Within PBEsol, RuNi2Al3 [P4/mmm] is found to have a lowest ω_opt(Γ) (< 0 if imaginary) of 133.7 cm-1, a phonon-induced electrical resistivity parallel to the basal plane at room temperature of 8.138 μΩ cm, a ρph(300 K) along c of 14.40 μΩ cm, a total EPC strength λ of 0.223 and a conduction-electron mean free path at room temperature of 15.50 nm.
Within r2SCAN, tetragonal TiRhPtAl [I-4m2] is found to have a formation energy per atom of -1.07 eV atom⁻¹.
Within r²SCAN+rVV10, a rhombohedral Sb(0001)/rhombohedral TlSbTe2(0001) stack (remark: this method failed a lab check: work of separation) is found to have an interface separation energy of 0.415 J m-2.
cubic Pd3Pb [Pm-3m] was studied in PBEsol, where its V/N equals 16.4 Å3/atom. Experiment gives it a volume of 16.16 Å³/atom (diffraction).
Within r²SCAN with HSE06 band edges, ErGa2/AlGaN2(000-1) (remark: this method failed its lab check; 4f levels left out) is found to have an electron Schottky barrier of 2.56 eV and a hole Schottky barrier of 1.62 eV.
Within r2SCAN, Sc4SbS3 [P63/mmc] is found to have a formation energy per atom of -1.84 eV atom⁻¹.
Within r²SCAN+rVV10, C28H16Cu2F8N2O10 [P-1] is found to have a n(N 2p) per atom summed over filled states of 3.6, an occupied N 2p band centre relative to the VBM of -5.03 eV, a n(H 1s) per atom summed over filled states of 0.6, an occupied H 1s band centre relative to the VBM of -6.06 eV, a n(Cu 3d) per atom summed over filled states of 9.3 and an occupied Cu 3d band centre relative to the VBM of -1.94 eV.
Ga30Se70 glass (at.%) was studied in r²SCAN+rVV10 (remark: a learned potential made the glass; this method failed its lab check; its conductivities tend to be low), where its κAF(300 K) equals 0.174 W/m·K and its thermal diffusivity κ/(ρc) at room temperature equals 0.122 mm²/s.
Within PBEsol, monoclinic Pb2Zn2Se3Te [C2] is found to have a lowest ω_opt(Γ) (< 0 if imaginary) of 23.67 cm-1.
Within r2SCAN, hexagonal ScTaB4 [P6/mmm] is found to have a color coordinate L* of 78, a color coordinate a* of 1, a yellowness (b*) of 2 and a C* of 2.
ZrCu5P [P4/mmm] was studied in r2SCAN, where its V/N equals 14.3 Å3/atom.
Pd4InSe8 [F-43m] was studied in r2SCAN, where its n(Pd 4d) per atom summed over filled states equals 8.8, its EF-referenced center of mass of the occupied Pd 4d partial DOS equals -3.93 eV, its n(In 5s) per atom summed over filled states equals 1.1, its EF-referenced center of mass of the occupied In 5s partial DOS equals -6.57 eV, its n(In 5p) per atom summed over filled states equals 1.6 and its n(Se 4p) per atom summed over filled states equals 4.3.